Simulation summary

At the r²SCAN level, La2Fe25P12 (Pbam) shows a DOS(E_F) of 0.47 per eV per atom.
At the HSE level, BaCu4Se3 (Cmcm) (+3% biaxial strain in the (100) plane, other dimensions held) shows a computed band gap E_g of 0.78 eV.
According to r²SCAN, MgY2Al (#71) has an average volume per atom of 25.0 Å3/atom.
According to r²SCAN with HSE06's shift, melt-quenched amorphous Hf-Al-Ti-O (cation ratio Hf:Al:Ti = 55:37:8) (remark: a learned potential made the glass) has a computed Tauc-plot optical bandgap of 4.287 eV and a refractive index (633 nm) of 1.990.
According to r²SCAN+rVV10, Ba3AlTe4Br (#140) has an average volume per atom of 35.5 Å3/atom.
According to r²SCAN, ScPdAs (F-43m) (remark: doubtful: two programs disagree under PBEsol) has an electron effective mass m* of 1.11 m_0.
At the r²SCAN level, barite-type CaSO4 (#62) (remark: has imaginary modes; without LO-TO splitting) shows a highest Γ-point phonon frequency of 1249 cm⁻¹. Measurements on CaSO4 (Cmcm) find a highest zone-centre phonon of 1160 cm⁻¹ (Raman).
At the PET-OMat-S (machine-learned potential) level, CoPb2 (#12) shows an isotropic shear modulus μ (Hill approximation) of 17.38 GPa, a VRH Young's modulus of 46.39 GPa, a Poisson's ratio (Hill) of 0.335, an aggregate compressional wave velocity V_P of 2.470 km s⁻¹, a transverse acoustic velocity v_T in polycrystalline form of 1.231 km s⁻¹ and a θ_D from the mean sound velocity of 144.9 K.
According to r²SCAN, La2Ta2O7F2 (#12) (at a temperature of 300 K) has a size of cubic forces relative to harmonic forces in per cent for classical thermal motion of 14, a percentage share of four-phonon interactions in the scattering of heat-conducting phonons of 6 and a percentage contribution of tunneling to thermal conductivity of 8.
At the r²SCAN level, ZnPtPuO6 (P-31c) shows a magnetic moment of 0.00 Bohr magnetons per atom.
According to r²SCAN, GaP3O9 (#14) (at a temperature of 600 K) has a single-grain lattice thermal conductivity κ_l (b axis, 100 nm grain) of 1.1 W/(m K).
At the r²SCAN level, Vac(Ge)^{0} (next to 8 Ge, 2 Nb, 1 Si and 3 Ti) in Ti3NbGe5Si3 (#3) (supercell size: 36 atoms) shows a density of electronic states g(E) within roughly 0.4 eV on either side of the Fermi level of 0.387 states/eV per atom.
At the r²SCAN level, Vac(In)^{0} in InNbO4 (#13) (In-rich chemical potentials) shows a formation energy E_f of 8.84 eV.
At the r²SCAN level, Ca2AlBiO6 (#87) shows an average volume per atom of 11.8 Å3/atom.
According to r²SCAN+rVV10, Cu2TiSe3 (#11) has a ΔE_hull of 32 meV atom⁻¹, an energy of cohesion of 4.28 eV/atom and a density of 5.65 g cm⁻³.
According to r²SCAN+rVV10 and r²SCAN, AgGaSiSe4 (#82) has a mean polar LO phonon energy of 29 meV.
According to r²SCAN, RaLaZnRuO6 (#8) has an electron density-of-states effective mass of 4.6 m_0, an effective conduction band density of states (300 K) of 2.4e+20 cm⁻³, a CB1–CB2 separation within the CBM spin channel of 0.03 eV, an effective mass (holes) of 9.3 m_0, a density-of-states mass m_d* for holes of 15 m_0 and an effective density of states in the valence band at 300 K of 1.5e+21 cm⁻³.
According to r²SCAN+rVV10, C5H7NO3 (#43) has an electron density-of-states effective mass of 12 m_0, an effective conduction band density of states (300 K) of 1e+21 cm⁻³, an energy difference between the first and second conduction bands of 0.00 eV, an effective mass (holes) of 13 m_0, a density-of-states mass m_d* for holes of 14 m_0 and an effective density of states in the valence band at 300 K of 1.3e+21 cm⁻³.
At the HSE level, Al2S2IBr (Cm) shows a computed smallest direct gap of 2.75 eV, a computed E_g (with SOC) of 2.67 eV and a computed E_g^dir (with SOC) of 2.69 eV.
At the r²SCAN level, orthorhombic LaYO3 (Pnma) shows an average Bader volume of La of 19.1 Å^3, an average Bader volume of Y of 12.1 Å^3 and an average Bader volume of O of 15.1 Å^3.
At the PBE0 level, NbGaGe (#63) shows a computed band gap E_g of 0.00 eV.
According to r²SCAN, LaPdAlGe2 (#119) has a perceptual lightness L* of 77, an a* of -3, a CIELAB b* of -1 and a chroma C* of 3.
At the r²SCAN+U level, La3CoO6 (#36) shows an average volume per atom of 15.8 Å3/atom.
According to r²SCAN, a (314) slab of MnGaAl2 (#136) has a specific surface energy of 1.45 J/m².
According to r²SCAN, Y6Se5S (#12) has a G of 42.0 GPa, a Young's modulus of 107 GPa, a Poisson's ratio of 0.28, a density of 5.64 g cm⁻³, a bulk modulus of 80.2 GPa and a universal anisotropy index A^U of 1.6.
At the PET-OMat-S (machine-learned potential) level, CdZr2Mo (P4/mmm) shows a lowest zone-centre optic mode frequency (negative when imaginary) of 89.26 cm⁻¹.
According to r²SCAN+rVV10, SrRhBi (#11) has a nearest-neighbour Rh–Bi distance of 2.69 Å and a nearest-neighbour Sr–Rh distance of 2.98 Å.
At the r²SCAN with HSE06 band edges level, La(i) in La4Al2O9 (#14) shows a (+3/+2) level relative to the valence band maximum of 4.16 eV, a (+3/+2) level's depth below the conduction band minimum of 1.55 eV, a (+2/+1) level relative to the valence band maximum of 4.64 eV, a (+2/+1) level's depth below the conduction band minimum of 1.08 eV, a (+1/0) level relative to the valence band maximum of 5.08 eV and a (+1/0) level's depth below the conduction band minimum of 0.63 eV.
At the r²SCAN level, AlSiO3(OH) phase Egg shows a principal component of the electric field gradient at the aluminum site of 0.95 ×10²¹ V/m², an electric field gradient asymmetry η at the aluminum nucleus of 0.28, an Al quadrupolar coupling constant C_Q (absolute value) of 3.38 MHz, a highest-frequency Al NQR line of 0.999 MHz, a principal component of the electric field gradient at the hydrogen site of 2.50 ×10²¹ V/m² and an electric field gradient asymmetry η at the hydrogen nucleus of 0.07.
At the r²SCAN level, TaCrGaC (#186) shows an average Bader volume of Ta of 13.8 Å^3, an average Bader volume of Cr of 9.8 Å^3, an average Bader volume of Ga of 18.5 Å^3 and an average Bader volume of C of 10.7 Å^3.
According to HSE06 + spin-orbit coupling, holes in KTlCl4 (#88) (remark: The holes are so heavy that they may hop rather than move in bands, which the calculation assumes) has a S at carrier concentration 1e+18 cm⁻³ and T = 900 K of 848 uV/K, a S at carrier concentration 1e+19 cm⁻³ and T = 900 K of 649 uV/K, a S at carrier concentration 1e+20 cm⁻³ and T = 900 K of 451 uV/K and a S at carrier concentration 1e+21 cm⁻³ and T = 900 K of 254 uV/K.
According to r²SCAN+rVV10, Ba2MnAs2 (#72) (at a temperature of 300 K) has a lattice thermal conductivity along the a axis within a single 100 nm grain of 1.2 W/(m K), a single-grain lattice thermal conductivity κ_l (b axis, 100 nm grain) of 0.97 W/(m K) and an intragrain lattice thermal conductivity along c for a grain size of 100 nm of 1.9 W/(m K).